We ran DFT (PBEsol) on YRh2NiB (P4/mmm, tetragonal) and found that its E_form is -0.72 eV per atom.

When Pm-3m Fe4N(100) on Pnma Ba3GeO(010) is calculated with r2SCAN+rVV10 (remark: this method failed a lab check: work of separation), the work of separation W_sep is 1.29 J m-2.

We ran r2SCAN meta-GGA on K3NaTh2O6 (C2/c, monoclinic) (T/K = 300) and found that its cubic anharmonic force as a percentage of the harmonic force at classical thermal displacements is 17, its four-phonon percentage of the total scattering rate of heat-carrying phonons is 14 and its coherences' conductivity κ_C as a percentage of total lattice thermal conductivity is 18.

When Fr2In(IO3)6 (R-3, rhombohedral) is calculated with r2SCAN meta-GGA, the bandgap calculated with spin–orbit coupling (SOC) is 0.00 eV.

We ran r2SCAN+rVV10 on β-MgCl2 and found that its E_form is -2.23 eV per atom. Measurements on MgCl2 (chlormagnesite, R-3m) find a formation enthalpy of -641.3 kJ/mol (298.15 K).

When H2TeCl6 (C2/c, monoclinic) is calculated with r2SCAN+rVV10, the n-type DOS effective mass is 4.6 m₀, the electron effective density of states (Nc) at 300 K is 2.5e+20 cm^-3, the gap to the next-higher conduction band is 0.00 eV, the effective mass (holes) is 2.7 m₀, the hole DOS mass m_dh is 3.2 m₀ and the effective density of states for holes at T = 300 K is 1.4e+20 cm^-3.

We ran HSE06 hybrid DFT on Ag2CdGeS4 (Pna21) and found that its cell length a is 13.87 Å, its b-axis length is 8.105 Å and its lattice parameter c is 6.645 Å. As measured, it has a = 13.742, b = 8.037, c = 6.591 Å (single crystal, single-crystal X-ray diffraction, on the paper's own axes).

We ran r2SCAN+rVV10 on Cu3Ge2Sb5 (P3, trigonal) and found that its mean atomic volume is 23.9 Å3/atom.

When SrPtO3 (Cmcm, orthorhombic) is calculated with r2SCAN meta-GGA, the E_form is -1.72 eV per atom.

We ran r2SCAN+rVV10 on the (131) surface of Mg3Bi2Te (C2/m, monoclinic) and found that its E_vac − E_F is 4.34 eV.

We ran r2SCAN+rVV10 on TlSi3As3 (Pbam) and found that its E_form is -0.10 eV per atom.

When Ca2V2O7 (P-1) (gap: HSE06, wavelength: 589, thickness: 500) is calculated with r2SCAN with independent particles and HSE06's gap, at 589 nm, the index of refraction at λ = 589 nm (if hν is below the direct bandgap) is 2.05 and the birefringence Δn at 589 nm for a photon energy below the direct gap is 0.099.

When Ba3Zn4Sn4 (Immm, orthorhombic) is calculated with r2SCAN meta-GGA, the Ba 5d projected DOS at the Fermi level (states/eV per Ba atom) is 0.38, the Zn 3d projected DOS at the Fermi level (states/eV per Zn atom) is 0.005, the Sn 5s projected DOS at the Fermi level (states/eV per Sn atom) is 0.007 and the Sn 5p projected DOS at the Fermi level (states/eV per Sn atom) is 0.26.

When K2Ca(SO4)2·H2O (P2_1/m, monoclinic) is calculated with HSE06 hybrid DFT, the optical dielectric constant is 2.28, the refractive index n is 1.51, the birefringence magnitude is 0.016, the R (below E_g) is 0.041 and the electronic polarizability volume is 15.0 Å³ per formula unit. Experiment gives K2Ca(SO4)2·H2O (P21/m) a size of the birefringence of 0.017 (syngenite).

We ran PET-OMAD-S (machine-learned potential) on Ti3Pt4Bi4 (I-42m) and found that its lowest optical-branch frequency at the BZ center (negative for an imaginary mode) is 59.90 1/cm.

We ran r2SCAN meta-GGA on Sc2Pd2Bi (P4/mbm, tetragonal) and found that its unscreened free-carrier plasma energy ħω_p is 4.57 eV, its lowest principal unscreened plasma frequency is 3.10 eV, its position of the lowest plasmon resonance is 12.17 eV, its −ε′/ε″ (633 nm) is 0.04, its solar-weighted absorptance of an optically thick sample is 39 % and its daylight transmittance of a 10 nm film is 21 %.

We ran r2SCAN meta-GGA on AuCuIn4 (P4/mmm, tetragonal) and found that its mean atomic volume is 22.3 Å3/atom.

We ran r2SCAN+U on LaAgMgFeO6 (Pc, monoclinic) and found that its number of electrons in occupied 4d states per Ag atom is 9.1, its VBM-referenced center of mass of the occupied Ag 4d partial DOS is -4.23 eV, its number of electrons in occupied 5d states per La atom is 1.2, its VBM-referenced center of mass of the occupied La 5d partial DOS is -2.98 eV, its number of electrons in occupied 4f states per La atom is 0.2 and its VBM-referenced center of mass of the occupied La 4f partial DOS is -1.92 eV.

When a Mo-for-Pd substitution (site 1 of 2) in TiAl3-type TaPd3 (1 in every 27 substituted) is calculated with r2SCAN+SOC, the substitutional energy is 1.70 eV.

When the (001) surface of Y2C (Fd-3m, cubic) (7.7 Å thick film) is calculated with DFT (PBEsol), the density of states within about 0.2 eV of the Fermi energy is 0.778 states/eV per atom.

We ran r2SCAN meta-GGA on Sr2Pt3Zn4Sn (P-4m2, tetragonal) and found that its modulus of elasticity in shear is 28.2 GPa, its elastic modulus (E) is 76.6 GPa, its negative ratio of transverse to axial strain is 0.36, its mass density is 9.34 g/cc, its bulk modulus −V(∂P/∂V) is 87.9 GPa and its Ranganathan–Ostoja-Starzewski anisotropy index is 0.15.

We ran r2SCAN meta-GGA on CsKPbO3 (C2/c, monoclinic) and found that its magnitude of C_Q(K) is 2.87 MHz, its maximum potassium nuclear quadrupole resonance (NQR) frequency is 1.54 MHz, its V_zz at the Pb nucleus is -24.5 ×10²¹ V/m² and its electric field gradient asymmetry η at the lead nucleus is 0.86.

When BaLaS2F (P4/nmm, tetragonal) (+1% (100) biaxial strain) is calculated with revPBE0, the calculated E_g is 2.17 eV.

We ran r2SCAN+rVV10 on ZrSnSe2 (R-3m, rhombohedral) and found that its Zr–Se nearest-neighbor distance is 2.68 Å and its Sn–Se nearest-neighbor distance is 2.93 Å.

When a Ge-for-Al substitution in RuAl2 (Fddd, orthorhombic) (at the defect's most favorable μ limit) is calculated with r2SCAN with HSE06 band edges, the defect formation energy at mid-gap is 0.39 eV.

When WSeS (P-6m2, hexagonal) (temperature: 300) is calculated with Boltzmann equation in r2SCAN+rVV10, the mode-averaged phonon linewidth normalized by frequency at 300 K in r2SCAN with van der Waals corrections is 0.2 % and the fractional contribution of intermode tunnelling to κ_ph at T = 300 K from the phonon Boltzmann equation in r2SCAN is 0.00 %.

We ran HSE06 hybrid DFT on RbRaF6 (Pm-3, cubic) and found that its calculated E_g is 0.00 eV.

We ran r2SCANh on β-cristobalite SiO2 (I-42d, tetragonal) and found that its calculated direct band gap is 7.429 eV. Experiment gives SiO2 (P42/mnm) an optical gap of 8.75 eV (single crystal, 290 K, optical absorption threshold).

We ran r2SCAN meta-GGA on Li8OsO6 (P-1, triclinic) and found that its number of electrons in occupied 5d states per Os atom is 5.8, its VBM-referenced center of mass of the occupied Os 5d partial DOS is -3.93 eV, its number of electrons in occupied 2p states per O atom is 5.3 and its VBM-referenced center of mass of the occupied O 2p partial DOS is -4.45 eV.

We ran r2SCAN meta-GGA on LaScAu4Zn2 (R-3m, rhombohedral) and found that its number of electrons in occupied 5d states per La atom is 2.4, its centroid of the occupied La 5d PDOS (E_F = 0) is -2.49 eV, its number of electrons in occupied 4f states per La atom is 0.2, its centroid of the occupied La 4f PDOS (E_F = 0) is -2.36 eV, its number of electrons in occupied 3d states per Sc atom is 2.0 and its centroid of the occupied Sc 3d PDOS (E_F = 0) is -2.83 eV.

We ran r2SCAN+U on LiFeW2O8 (C2/c) and found that its mean atomic volume is 10.9 Å3/atom. Experiment gives it a volume of 10.78 Å³/atom (diffraction).

When Cs substituting for Ba in BaGe6 (P21/m) (1 in 4) is calculated with DFT (PBEsol), the substitutional energy is 1.44 eV.